Calculated properties

According to r2SCAN+U, Tl2FeCrF6 (I4/mmm) has a volume per atom of 15 Å^3/atom.
According to r2SCAN+rVV10, SbO2H5F6 (P-1) has a volume per atom of 10 Å^3/atom.
According to DFT (PBEsol), Hf2Zr3N4 (P-3m1) has a volume per atom of 13 Å^3/atom.
According to PET-OMat-S (machine-learned potential), ScAlO3 (R-3) has a volume per atom of 10 Å^3/atom. As measured, ScAlO3 (Pnma) has a volume of 9.30 Å³/atom (293 K, diffraction).
According to DFT (r2SCAN), Ba2SrWSe6 (C2/m) has a volume per atom of 30 Å^3/atom.
At the MS0 level, CdZn2S2Se (I-4m2) shows a volume per atom of 23 Å^3/atom.
At the DFT (r2SCAN) level, Bi3SbSe3 (P21/m) shows a volume per atom of 33 Å^3/atom.
According to DFT (r2SCAN), Pt3Ni2CuAl6 (Cmmm) (biaxial ε_∥ = -1.5%, (001) plane) has a volume per atom of 13 Å^3/atom.
According to DFT (LDA), CdClI (P21/m) (+2.4% uniaxial strain along [001]) (remark: doubtful: it relaxed to a cell whose proportions differ from the given one's by over 8%) has a volume per atom of 28 Å^3/atom.
According to DFT (r2SCAN), MgPd3Co2 (P-3m1) has a volume per atom of 14 Å^3/atom.
According to DFT (r2SCAN), Ta3C2 (R-3c) has a volume per atom of 13 Å^3/atom.
At the PET-MAD-S 1.6 (machine-learned potential) level, HfZrMo2Si2 (I4mm) shows a volume per atom of 17 Å^3/atom.
According to r2SCAN+D3(BJ), HgF (I4/mmm) (at 0.5 gigapascals) has a volume per atom of 18 Å^3/atom. Experimentally, HgF (I4/mmm) at ambient pressure has a volume of 18.25 Å³/atom (diffraction).
According to DFT (r2SCAN), La3Rh2Cu4 (C2/m) has a volume per atom of 21 Å^3/atom.
At the DFT (r2SCAN) level, Gd2GeO5 (P21/c) shows a volume per atom of 14 Å^3/atom.
At the r2SCAN+rVV10 level, Pd3Bi2S2 (I213) shows a volume per atom of 21 Å^3/atom.
According to hybrid DFT (HSE06), AgTa2Te4 (Pm) has a volume per atom of 26 Å^3/atom.
According to SCAN, zircon-type ZrSiO4 has a volume per atom of 11 Å^3/atom. In experiments on ZrSiO4 (I41/amd), the volume is 10.97 Å³/atom (diffraction).
At the MACE-MPA-0 (machine-learned potential) level, W3Mo (Pm-3n) shows a volume per atom of 16 Å^3/atom.
At the DFT (r2SCAN) level, MgScTa2N4 (P2/m) shows a volume per atom of 11 Å^3/atom.
At the r2SCAN+U level, Mn3O4 (I41/amd) shows a volume per atom of 11 Å^3/atom. Experimentally, Mn3O4 (I41/amd) has a volume of 11.25 Å³/atom (295 K, diffraction).
At the HSE06+D3 level, Ag2CdSiTe4 (I-42m) shows a volume per atom of 30 Å^3/atom.
At the hybrid DFT (HSE06) level, FeSi (Pm-3m) (-0.5% uniaxial strain along [001]) shows a volume per atom of 10 Å^3/atom.
At the DFT (r2SCAN) level, Cs3Pt2O4 (Cmcm) shows a volume per atom of 22 Å^3/atom.
At the SevenNet-0 (machine-learned potential) level, In2AlGaSe4 (P1) shows a volume per atom of 29 Å^3/atom.
According to DFT (r2SCAN), Ga6NP4As (R3) has a volume per atom of 19 Å^3/atom.
At the DFT (r2SCAN) level, Sc3HfTa2P6 (C2/m) shows a volume per atom of 17 Å^3/atom.
At the DFT (r2SCAN) level, HgGaN3O6 (R3) shows a volume per atom of 15 Å^3/atom.
At the DFT (r2SCAN) level, In2AuAlSb2P2 (P1) shows a volume per atom of 26 Å^3/atom.
According to PET-OMat-S (machine-learned potential), In2AlP2Sb (Cm) has a volume per atom of 27 Å^3/atom.
At the DFT (PBEsol) level, MnFeHfGe2 (I-4m2) shows a volume per atom of 15 Å^3/atom.
According to PET-OMAD-S (machine-learned potential), GaAl3Sb4 (P-4m2) has a volume per atom of 29 Å^3/atom.